Simulation summary

Within DFT (r2SCAN), niobium indium silicide (Nb₆InSi) (No. 200) is found to have a R at λ = 450 nm of 53 %, a R at λ = 550 nm of 56 %, a R at λ = 633 nm of 56 % and a R at λ = 650 nm of 55 %.
Within r2SCAN+rVV10, C₁₀H₈CuN₂O₆PV (No. 2) is found to have a N 2p orbital occupancy per atom of 3.5, a centre of gravity of the occupied N 2p states with respect to the top of the valence band of -5.02 eV, a H 1s orbital occupancy per atom of 0.7, a centre of gravity of the occupied H 1s states with respect to the top of the valence band of -6.13 eV, a Cu 3d orbital occupancy per atom of 9.2 and a centre of gravity of the occupied Cu 3d states with respect to the top of the valence band of -2.04 eV.
monohydrocalcite (CaCO₃·H₂O) was studied in r2SCAN+rVV10, where its elastic stiffness C11 equals 105 GPa, its elastic stiffness C12 equals 30.9 GPa, its elastic stiffness C13 equals 39.0 GPa, its elastic stiffness C33 equals 92.6 GPa, its elastic stiffness C44 equals 32.3 GPa and its elastic stiffness C14 equals -0.9 GPa.
nickel rhodium selenide (NiRhSe₄) (No. 10) was studied in r2SCAN+rVV10, where its absorption cross section per particle volume (C_abs/V) for a small sphere immersed in water, 400 to 700 nm equals 17 μm²/μm³ and its absorption cross section per particle volume (C_abs/V) for a small sphere immersed in water, 700 to 1350 nm equals 4.7 μm²/μm³.
Within HSE06+D3(BJ), ordered W₀.₅Mo₀.₅S₂ (No. 8) (remark: doubtful: it includes the strain energy of another functional's geometry) is found to have a formation energy per atom of -1.02 eV per atom.
Within an estimate of Ce³⁺'s light (PBEsol ΔSCF and a learned potential's force constants, scaled to measurement), barium calcium magnesium nitride (BaCa₃Mg₈N₈) (No. 164) is found to have an estimated photon energy of 5d → 4f emission from trivalent cerium of 1.60 eV.
ZrTiCSb (No. 187) was studied in DFT (r2SCAN), where its density of states at the Fermi level with spin-orbit coupling equals 0.57 per eV per atom.
Within SOGGA, CuAgAs2N4 (I-4) is found to have a volume of 11.8 Å³ per atom.